Q: What does r²SCAN give for Y3Al (space group Pmmn)?
A: The dNN(Y–Al) is 3.21 angstrom and the smallest yttrium–yttrium separation d_min is 3.25 angstrom.

As measured, In3S4 (Fd-3m) has a volume of 22.02 Å³/atom (diffraction).
Q: What does HSE give for In3S4 (space group C2/m)?
A: The mean atomic volume is 23.1 Å³ per atom.

Q: What does r²SCAN give for CdBeS2 (space group Pmc21)?
A: The ⟨ħω_LO⟩ is 45 meV.

Task: estimate the r²SCAN result for LaAgGaAl2 (space group Imm2).
Answer: imaginary part of the interband dielectric function at 0.5 eV 32, imaginary part of the interband dielectric function at 0.75 eV 25, imaginary part of the interband dielectric function at 1 eV 27, imaginary part of the interband dielectric function at 1.25 eV 28, imaginary part of the interband dielectric function at 1.5 eV 28 and imaginary part of the interband dielectric function at 2 eV 23

Task: estimate the r2SCAN+rVV10 result for La7P5S (space group Cmcm).
Answer: Vzz(S) 1.41 ×10²¹ V/m², electric field gradient asymmetry η at the sulfur nucleus 0.82, magnitude of the S quadrupole coupling constant 2.37 MHz and highest pure quadrupole resonance frequency of sulfur 1.31 MHz

Q: What does r2SCAN with HSE06 band edges give for Zr on La's site in LaPdSbO6 (space group P312) (remark: further charges may be stable)?
A: The (+/0) thermodynamic transition level above the valence band edge is 2.46 eV and the (+/0) thermodynamic transition level below the conduction band edge is 1.09 eV.

Q: What does MACE-MPA-0 (machine-learned potential) give for VGe (space group P213)?
A: The lowest zone-center optical phonon frequency (negative if imaginary) is 98.02 cm⁻¹.

Q: What does r²SCAN give for In2Sn (space group R-3m)?
A: The average In Bader charge is 0.12 e and the average Sn Bader charge is -0.24 e.

Task: estimate the r2SCAN+U result for CsK2Fe3(P2O7)2Cl (space group P-1).
Answer: Vzz(Cs) 8.60 ×10²¹ V/m², electric field gradient asymmetry η at the cesium nucleus 0.49, magnitude of the Cs quadrupole coupling constant 0.713 MHz, highest pure quadrupole resonance frequency of cesium 0.149 MHz, Vzz(K) 1.67 ×10²¹ V/m² and electric field gradient asymmetry η at the potassium nucleus 0.88

Q: What does derived from r2SCAN and from the RPA on formation and cohesion (on r2SCAN's orbitals) give for Ce3HfO8 (space group Pm-3m)?
A: The formation energy difference (RPA − DFT) is 0.03 eV/atom.

Task: estimate the r²SCAN result for Ag2MgF8 (space group P21/c).
Answer: energy offset between the first and second valence bands 0.00 eV

Experiment gives P (red) a cohesive energy of 332 kJ/mol (enthalpy of atomisation).
Q: What does diffusion Monte Carlo on cohesion (with LDA's fixed nodes) give for phosphorus (space group C2/m)?
A: The cohesive energy E_coh from diffusion quantum Monte Carlo is 3.21 eV/atom.

Q: What does HSE give for Pt2NiGe (space group P4/mmm)?
A: The max abs(m) in Ni atomic spheres is 0.94 μ_B.

Task: estimate the r2SCAN+U result for KVOF3 (space group C2/m).
Answer: calculated bandgap 2.53 eV

Q: What does r²SCAN give for Gd3GaO6 (space group Cmc21)?
A: The calculated electronic band gap Eg in the nonpolar reference state is 2.33 eV.

Task: estimate the r²SCAN result for SrYIn4O8 (space group R3m).
Answer: fraction of daylight transmitted by a 10-nm-thick film 92 %, hyperbolic bandwidth 0.13 eV and interband ε2 averaged over 800–2500 nm 0.37

Task: estimate the r2SCAN+rVV10 result for C18H17FN2O (space group P-1).
Answer: nitrogen 2p occupation number per atom 3.4, barycentre of the filled part of the N 2p band referenced to the valence band edge Ev -4.93 eV, fluorine 2p occupation number per atom 5.2 and barycentre of the filled part of the F 2p band referenced to the valence band edge Ev -6.79 eV

Q: What does r²SCAN give for Pt9Ag3B5 (space group P-62m)?
A: The imaginary part of the interband dielectric function at 3 eV is 13 and the imaginary part of the interband dielectric function at 5 eV is 8.0.

Q: What does HSE06 with spin–orbit coupling give for Sr2ZnPN (space group P2_1/m)?
A: The intrinsic Seebeck coefficient along the direction of highest electrical conductivity at 900 K is 688 uV/K, the undoped Seebeck coefficient along the second-best conducting direction at 900 K is -413 uV/K and the S (undoped, third-best conducting axis, 900 K) is -338 uV/K.

Q: What does r²SCAN give for KTl(SeH)2 (space group I4/m)?
A: The barycentre of the filled part of the H 1s band referenced to the valence band edge Ev is -4.45 eV, the selenium 4p occupation number per atom is 4.7 and the barycentre of the filled part of the Se 4p band referenced to the valence band edge Ev is -1.72 eV.

Task: estimate the r²SCAN result for Sc6PAs5 (space group C2/m).
Answer: min. internuclear distance 2.688 angstrom

Task: estimate the r2SCAN+rVV10 result for Cs2LiNp3S8 (space group P1).
Answer: size of the spin moment per sulfur atom with spin-orbit interaction included 0.10 μ_B and net spin moment with SOC 7.62 μB per formula unit

Task: estimate the r2SCAN+rVV10 result for Tl2Sn(BO3)2 (space group R-3m).
Answer: calculated bandgap 3.60 eV

Q: What does r²SCAN give for SrLaAg2Sb2 (space group P-3m1)?
A: The crystal density is 6.793 g/cm^3, the average distance from each atom to its closest neighbor is 2.966 angstrom, the cell length a is 4.733 angstrom, the length of lattice vector c is 8.643 angstrom and the average distance from the Ag site to its 3 nearest neighbors is 2.742 angstrom.

Task: estimate the r²SCAN result for Zn2HfTiO6 (space group R3).
Answer: formation energy -2.74 eV/atom

Q: What does r2SCAN+D3(BJ) give for the (0001) surface of Sn2Se3 (space group R-3c) (13.0 Å film) (remark: doubtful: it includes the strain energy of another functional's geometry)?
A: The surface energy per unit area is 0.16 J m⁻².

Task: estimate the GGA-PBEsol result for Zr4Ta4Si3Ge (space group Amm2) (remark: doubtful: it relaxed to a cell whose proportions differ from the given one's by over 8%).
Answer: formation energy -0.75 eV/atom

Task: estimate the G0W0@HSE06 result for Cs2Cd3S6 (space group C2/c) (start: HSE06).
Answer: smallest direct quasiparticle gap from G0W0 on top of HSE06 3.64 eV and minimum direct gap minus fundamental gap (G0W0 on HSE06) 0.01 eV

Task: estimate the r²SCAN result for monazite-type samarium phosphate.
Answer: rms displacement of Sm along the a axis at 298 K 0.068 angstrom, rms displacement of Sm along the b axis at 298 K 0.064 angstrom, rms vibrational amplitude of samarium in the c direction at 298 K 0.066 angstrom, rms displacement of P along the a axis at 298 K 0.059 angstrom, rms displacement of P along the b axis at 298 K 0.062 angstrom and rms vibrational amplitude of phosphorus in the c direction at 298 K 0.062 angstrom

Task: estimate the HSE result for NaAgZrSe3 (space group P2_1/m).
Answer: calculated min. direct gap 1.19 eV and calculated band gap in the presence of spin-orbit coupling 1.09 eV

Task: estimate the GGA-PBEsol result for SrCa2In4O9 (space group R32).
Answer: calculated bandgap 1.67 eV

Task: estimate the r²SCAN result for ZrVSi2O7 (space group C2) (no spin).
Answer: cell length a 6.470 angstrom, lattice parameter b 8.000 angstrom, length of lattice vector c 4.912 angstrom, crystal density 4.113 g/cm^3 and average distance from each atom to its closest neighbor 1.700 angstrom